the study of a defect (r²SCAN+rVV10, against HSE06's band edges) predicts that interstitial Co in tetradymite-type Bi2Te2Se (R-3m) has a defect's formation energy in mid-gap, under the growth that favours it of 0.98 eV and an interstitial's formation energy in mid-gap, from its element of 0.98 eV.

r²SCAN+rVV10 and r²SCAN predicts that Ba1 S4 Ti1 (C2/c) has a strongest infrared line of 417 cm-1, a strongest infrared line's intensity of 670 km/mol, a total infrared intensity of 2204 km/mol and a highest polar longitudinal frequency of 504 cm-1.

DFT-r2SCAN predicts that Cr6 Ru1 Si1 (Pm$\bar{3}$) (remark: metallic, and in good metals electrons carry most of the heat) has a bulk over shear modulus of 1.01, a longitudinal sound speed of 6.22 km/s, a transverse sound speed of 4.06 km/s, a mean sound speed of 4.45 km/s, a Debye temperature of 570 K and a minimum lattice thermal conductivity of 1.5 W/(m K).

r²SCAN+rVV10 predicts that Bi3 Ni1 Sr1 (Pmn2$_{1}$) has a resistivity times mean free path along worst axis of 24.9 ×10⁻¹⁶ Ω m².

DFT-r2SCAN gives In1 Lu1 Sr2 Te4 (P2/m) (under 3 GPa) a reflectance at 589 nm of 31.09 %, a refractive index at 589 nm of 3.361, an extinction coefficient at 589 nm of 0.700, a refractive index at 193 nm of 1.275 and an extinction coefficient at 193 nm of 2.213.

DFT-r2SCAN gives K2SO4 (Pnma) an isochoric specific heat at 298 K of 0.722 J/(g K).

DFT-HSE06 predicts that AgVP2S6 (P2/c) has a theoretical least direct gap of 1.59 eV.

r²SCAN with spin–orbit coupling predicts that electrons in Ag1 La1 O2 (P6$_{3}$/mmc) has a Seebeck coefficient at 900 K (doping 1e+18 per cm³) of -702 μV/K, a Seebeck coefficient at 900 K (doping 1e+19 per cm³) of -504 μV/K, a Seebeck coefficient at 900 K (doping 1e+20 per cm³) of -315 μV/K and a Seebeck coefficient at 900 K (doping 1e+21 per cm³) of -158 μV/K.

MACE-MPA-0 (machine-learned potential) gives Ag3 Cd2 O6 Sb1 (C2/m) a bulk modulus of 88 GPa.

In experiments on undoped MgCu2SiS4 (Pmn21), the band gap is 3.2 eV (powder, UV/Vis/NIR diffuse reflectance). DFT-r2SCAN gives Nb$_\text{Cu}$ in wurtzite-stannite MgCu$_{2}$SiS$_{4}$ (on 1 of 8 sublattice sites) a theoretical widest gap near the Fermi level of 0.631 eV and a theoretical gap between filled and empty levels of 0.631 eV.

DFT-PBEsol predicts that the (100) surface of CaScSe2 (P4/nmm) (6.0 Å film) has a work function of 3.05 eV.

DFT-r2SCAN predicts that Al1 Ni1 Pd1 Pt1 (Pmmm) has a volume of 13.4 Å³ per atom.

r²SCAN+rVV10 gives the (12$\bar{3}$2) facet of F6 In1 P1 (R$\bar{3}$) a surface energy of 0.22 J/m².

DFT-r2SCAN gives Ir3 Rh1 Ti4 (I4/mmm) a states at the Fermi level of 0.98 per eV per atom.

DFT-r2SCAN gives Ni5Cu2Sb (I4/mmm) a states at the Fermi level per eV per atom of its element (Ni 3d) of 0.75, a states at the Fermi level per eV per atom of its element (Cu 3d) of 0.19, a states at the Fermi level per eV per atom of its element (Sb 5s) of 0.023 and a states at the Fermi level per eV per atom of its element (Sb 5p) of 0.36.

DFT-PBEsol gives F6 Ni1 Sn1 (R$\bar{3}$) (-3% [0001] uniaxial strain) a lowest optical phonon at the zone centre (negative if imaginary) of 122.4 cm⁻¹.

DFT-r2SCAN gives Li2 S3 Sn2 (C2/m) a formation energy of -0.88 eV per atom.

DFT-r2SCAN gives ZrRuGa (P-62m) an interband ε2 (0.5 eV) of 58, an interband ε2 (0.75 eV) of 33, an interband ε2 (1 eV) of 36, an interband ε2 (1.25 eV) of 29, an interband ε2 (1.5 eV) of 21 and an interband ε2 (2 eV) of 16.

r²SCAN+rVV10 gives Ca1 Sb2 Te4 (R$\bar{3}$m) (T = 300 K) a lattice thermal conductivity (a) of 2.7 W/(m K), a lattice thermal conductivity (b) of 2.7 W/(m K) and a lattice thermal conductivity (c) of 0.90 W/(m K).

r²SCAN with spin–orbit coupling gives holes in Ca1 S1 Se1 Sn1 (Pmm2) (remark: The undoped crystal's own electrons and holes change the coefficient by 10 μV/K or more up to 10¹⁸ per cm³ at 300 K, up to 10¹⁹ at 600 K and up to 10¹⁹ at 900 K, and the second set's often at heavier doping and lower temperature too. Those values hang on the gap, and on giving electrons and holes the same relaxation time. r2SCAN usually makes a gap too narrow. HSE06 gives these bands a gap of 0.13 eV) a highest power factor over relaxation time (with a coefficient of at least 100 microvolt per K, 300 K) of 2.2 ×10¹⁰ W/(m K² s) and a highest power factor over relaxation time (with a coefficient of at least 100 microvolt per K, 600 K) of 8.2 ×10¹⁰ W/(m K² s).

DFT-r2SCAN predicts that Ir2 Rh1 Ta3 Zr6 (Cmmm) (+2.25% (100) biaxial strain, out-of-plane dimension fixed) (remark: without LO-TO splitting) has a highest zone-center phonon of 202 cm⁻¹.

DFT-r2SCAN predicts that the (103) facet of C2 Hf1 Nb2 (Immm) (top layer Nb, then HfC$_{2}$) has a tensile surface stress averaged over directions of 3.1 N/m.

r²SCAN+rVV10 predicts that Rb2TbHoTe4 (P2/m) has a nearest neighbours (Ho–Te) of 3.08 Å, a nearest neighbours (Tb–Te) of 3.10 Å and a nearest neighbours (Rb–Te) of 3.60 Å.

optPBE-vdW predicts that B3 beryllium sulphide ((111) in-plane biaxial strain of -1%) has a volume of 14.4 Å³ per atom.

DFT-HSE06 predicts that Cl on C's site next to interstitial N in 4H-SiC (P63mc) (remark: Cl_C–N_i(+2) is lower with its parts further apart; N_i can rearrange into a lower defect) has a binding energy (positive if they attract) (Fermi level at the valence band's top) of -1.79 eV.

HISS gives the (110) surface of Ti5Ru3 (P4/mmm) (8.6 Å film) (remark: doubtful: it includes the strain energy of another functional's geometry) a surface energy of 2.63 J/m².

r²SCAN+rVV10 gives LiBaLaBr6 (P-31c) a field gradient Vzz (Li) of -0.014 ×10²¹ V/m², a field gradient's asymmetry (Li) of 0.00, a quadrupole coupling size (Li) of 0.013 MHz, a highest NQR line (Li) of 0.007 MHz, a field gradient Vzz (Ba) of 0.077 ×10²¹ V/m² and a field gradient's asymmetry (Ba) of 0.00.

r²SCAN+rVV10 gives As4 Ba4 Hf1 (P4$_{2}$/nmc) a quadrupole coupling size (Hf) of 279 MHz, a highest NQR line (Hf) of 59.7 MHz, a field gradient Vzz (As) of -5.51 ×10²¹ V/m², a field gradient's asymmetry (As) of 0.83, a quadrupole coupling size (As) of 41.4 MHz and a highest NQR line (As) of 23.0 MHz.

DFT-r2SCAN gives Mg3PN (P4/mbm) an energy above hull of 0.0 meV/atom, a cohesive energy of 3.55 eV/atom and a density of 2.73 g/cm³.

DFT-HSE06 gives Fe7 Ni1 (Pmmm) (-2.25% (001) biaxial strain, out-of-plane dimension fixed) a density of states within about 0.2 eV of the Fermi level of 0.370 states/eV per atom, a spin polarisation near the Fermi level of -44.44 %, a largest spin moment on one atom of 3.197 μB, an energy relative to the unstrained cell of 12.61 meV/atom and a mean in-plane stress, positive in tension of -7.012 GPa.

r²SCAN+rVV10 predicts that Rb3AuTe (P21/m) has an energy above hull of 17 meV/atom, a cohesive energy of 2.57 eV/atom, a density of 4.73 g/cm³ and a formation energy with spin-orbit coupling of -0.789 eV/atom.

r²SCAN+rVV10 predicts that glassy GeSbTe (atomic ratio Ge:Sb:Te = 21:13:66) (remark: a learned potential made the glass; this method failed its lab check; its conductivities tend to be low) has a Allen-Feldman thermal conductivity (600 K) of 0.140 W/(m K).